Values from experiment

CaSiO3 (P21/c, 60 atoms per cell, diffraction) | experimental | cell volume 789.2 Å³
Ga3Sc5 (Si3Mn5 type, P63/mcm, 16 atoms per cell) | experimental | cell volume 340.2 Å³
La3InNiS7 (P63, Z = 2, 173 K, X-ray diffraction) | experimental | cell volume 560.2 Å³
TlHg3 (L1_2, Pm-3m, 4 atoms per cell) | experimental | cell volume 101.2 Å³
CdCl2 (R-3m, hexagonal axes, Z = 3) | experimental | cell volume 223.9 Å³
Lu2Fe17 (P63/mmc, 38 atoms per cell, 300 K, neutron diffraction Rietveld) | experimental | cell volume 506.2 Å³
RbP5Pb2O15 (Pc, Z = 2, 296 K, diffraction) | experimental | cell volume 660.8 Å³
Na2P2H19C3NO12 (P-1, 78 atoms per cell, 293 K, diffraction) | experimental | cell volume 669.2 Å³
Fe3Pt (L1_2 cubic, Pm-3m, Z = 1) | experimental | cell volume 51.9 Å³
RbFeF3 (perovskite, Pm-3m, Z = 1) | experimental | cell volume 72.72 Å³
Zr5Si3 (P63/mcm, 16 atoms per cell) | experimental | cell volume 301.9 Å³
MgAu3 (Amm2, 160 atoms per cell, diffraction) | experimental | cell volume 2685 Å³